Simulation summary

With r2SCAN, we obtain for rhombohedral Mg2Zn3Al (R-3m) an average volume per atom of 16.6 Å^3/atom.

Calculations on monoclinic Au8Zn2Cd (C2/m) with r2SCAN yield an average volume per atom of 17.1 Å^3/atom.

Calculations on HfSn2SiO8 (Pmmm) with PBEsol yield an average volume per atom of 11.2 Å^3/atom.

With r2SCAN+rVV10, we obtain for trigonal Ta6C2N (P-31m) an average volume per atom of 13.5 Å^3/atom.

Calculations on Lu2AsO2 (I4/mmm) with SOGGA yield an average volume per atom of 16.6 Å^3/atom.

With MACE-MPA-0 (machine-learned potential), we obtain for NaLa2TaS4O2 (P1) (remark: doubtful) an average volume per atom of 21.6 Å^3/atom.

With r2SCAN, we obtain for monoclinic LaAg3Sn2 (C2/m) an average volume per atom of 23.2 Å^3/atom.

With SevenNet-l3i5 (machine-learned potential), we obtain for AgSb (Amm2) (remark: doubtful: it relaxed to a cell whose proportions differ from the given one's by over 8%) an average volume per atom of 23.4 Å^3/atom.

Calculations on orthorhombic HfGe (Pnma) with HISS yield an average volume per atom of 18.0 Å^3/atom.

With r2SCAN, we obtain for Ca2MgRh3 (P63/mmc) an average volume per atom of 18.5 Å^3/atom.

With rVV10, we obtain for monoclinic TaPt3Se8 (C2/m) (uniaxial strain ε = -1.6% along [001]) an average volume per atom of 22.8 Å^3/atom.

With optB88-vdW, we obtain for orthorhombic Cs2K2ZrSe4 (C222) an average volume per atom of 45.0 Å^3/atom.

With r2SCAN+rVV10, we obtain for monoclinic Cs2MoO2S2 (C2/c) an average volume per atom of 27.5 Å^3/atom.

With PET-OMat-S (machine-learned potential), we obtain for layered LiTiS2 (P-3m1) an average volume per atom of 15.9 Å^3/atom. When it is measured, the volume is 16.03 Å³/atom (diffraction).

Calculations on tetragonal ordered GeTe0.5Se0.5 (P4/mmm) (uniaxial strain ε = -1% along [110]) with rev-vdW-DF2 yield an average volume per atom of 24.5 Å^3/atom.

Calculations on monoclinic PdCo2Sn4 (C2/m) ((100)-plane biaxial strain: +1.6%) with MACE-MPA-0 (machine-learned potential) yield an average volume per atom of 19.2 Å^3/atom.

With PBEsol, we obtain for tetragonal Mg6CdAl (P4/mmm) an average volume per atom of 21.0 Å^3/atom.

Calculations on cubic Rb2CuTlF6 (Fm-3m) with PBEsol yield an average volume per atom of 16.3 Å^3/atom.

Calculations on monoclinic ZrWS5 (Pc) with r2SCAN+rVV10 yield an average volume per atom of 20.2 Å^3/atom.

Calculations on Sr (Im-3m) (+1.5% biaxial strain in the (111) plane) with r2SCAN yield an average volume per atom of 57.2 Å^3/atom. When unstrained Sr (Fm-3m) is measured, the volume is 56.32 Å³/atom (diffraction).

With r2SCAN, we obtain for ZnTa2N4 (Fd-3m) an average volume per atom of 11.9 Å^3/atom.

Calculations on beta-Li2SnO3 with r2SCAN yield an average volume per atom of 9.9 Å^3/atom.

Calculations on tetragonal Sr2CuPd3P4 (P-4m2) ((001)-plane biaxial strain: +3%) with r2SCAN yield an average volume per atom of 18.5 Å^3/atom.

With r2SCAN+rVV10, we obtain for monoclinic Rb2(SH)Br (P21/m) an average volume per atom of 31.4 Å^3/atom.